When CsGaCl<sub>4</sub> in #62 is calculated with HSE06 hybrid DFT, the computed least direct gap is 6.15 eV and the computed band gap with spin-orbit coupling is 6.15 eV.

We ran r2SCAN meta-GGA on InWO<sub>4</sub> in #2 and found that its computed least direct gap is 0.87 eV.

We ran HSE06 hybrid DFT on cubic perovskite KMgCl<sub>3</sub> and found that its computed least direct gap is 6.39 eV.

When PSe in #12 is calculated with HSE06 hybrid DFT, the computed least direct gap is 1.60 eV and the computed band gap with spin-orbit coupling is 1.40 eV.

When UAu$_2$K$_2$Te$_4$ in C2/m is calculated with HSE06 hybrid DFT, the computed least direct gap is 1.00 eV.

We ran G0W0 from PBE on orthorhombic ZnAs (based on the r2SCAN crystal structure) and found that its computed least direct gap is 1.12 eV.

When C<sub>6</sub>H<sub>8</sub>IN<sub>3</sub>O<sub>2</sub> in #2 is calculated with HSE06 hybrid DFT, the computed least direct gap is 3.32 eV, the computed band gap with spin-orbit coupling is 3.20 eV and the computed least direct gap with spin-orbit coupling is 3.22 eV.

When USCl3 in Imma is calculated with HSE06 hybrid DFT, the computed least direct gap is 2.13 eV.

When NiSc<sub>6</sub>Br<sub>10</sub> in #2 is calculated with r²SCAN+rVV10, the computed least direct gap is 0.83 eV.

We ran HSE06 hybrid DFT on Ca<sub>2</sub>SnO<sub>2</sub>Se<sub>2</sub> in #12 and found that its computed least direct gap is 2.52 eV, its computed band gap with spin-orbit coupling is 2.37 eV and its computed least direct gap with spin-orbit coupling is 2.51 eV.

We ran HSE06 hybrid DFT on ScIrCl6 in C2 and found that its computed least direct gap is 3.66 eV, its computed band gap with spin-orbit coupling is 3.51 eV and its computed least direct gap with spin-orbit coupling is 3.56 eV.

Experiment gives GaTe (C2/m) a band gap of 1.66 eV (monoclinic layered, photoluminescence). When m-GaTe is calculated with revTPSS, the computed least direct gap is 1.33 eV.

We ran HSE06 hybrid DFT on Rb<sub>3</sub>Cu<sub>3</sub>As<sub>2</sub> in #166 and found that its computed least direct gap is 2.09 eV and its computed band gap with spin-orbit coupling is 2.08 eV.

When KLi<sub>3</sub>GeO<sub>4</sub> in #2 is calculated with HSE06 hybrid DFT, the computed least direct gap is 6.07 eV and the computed band gap with spin-orbit coupling is 5.99 eV.

We ran r²SCAN+U on Li<sub>2</sub>USnCl<sub>8</sub> in #2 and found that its computed least direct gap is 1.55 eV and its computed band gap with spin-orbit coupling is 1.49 eV.

We ran HSE06 hybrid DFT on NaUI<sub>4</sub>Cl<sub>2</sub> in #5 and found that its computed least direct gap is 1.94 eV.

We ran HSE06 hybrid DFT on Cs<sub>2</sub>HfBr<sub>4</sub>F<sub>2</sub> in #139 and found that its computed least direct gap is 4.55 eV, its computed band gap with spin-orbit coupling is 4.50 eV and its computed least direct gap with spin-orbit coupling is 4.52 eV.

We ran r²SCAN+U on orthorhombic Cr2Mo3O12 in Pbcn and found that its computed least direct gap is 2.96 eV and its computed band gap with spin-orbit coupling is 2.92 eV.

When Rb<sub>2</sub>Mo(IO<sub>3</sub>)<sub>6</sub> in #148 is calculated with HSE06 hybrid DFT, the computed least direct gap is 1.93 eV.

When NaAl<sub>2</sub>WO<sub>6</sub> in #15 is calculated with HSE06 hybrid DFT, the computed least direct gap is 2.54 eV.

We ran r2SCAN meta-GGA on CdReO<sub>4</sub>F in #12 and found that its computed least direct gap is 4.14 eV and its computed band gap with spin-orbit coupling is 4.08 eV.

We ran HSE06 hybrid DFT on Rb<sub>3</sub>CuGe<sub>4</sub> in #59 and found that its computed least direct gap is 1.68 eV and its computed band gap with spin-orbit coupling is 1.42 eV.

We ran HSE06 hybrid DFT on GaSiF5 in Immm and found that its computed least direct gap is 4.94 eV and its computed band gap with spin-orbit coupling is 4.91 eV.

When CeZnB<sub>5</sub>O<sub>10</sub> in #14 is calculated with HSE06 hybrid DFT, the computed least direct gap is 4.70 eV.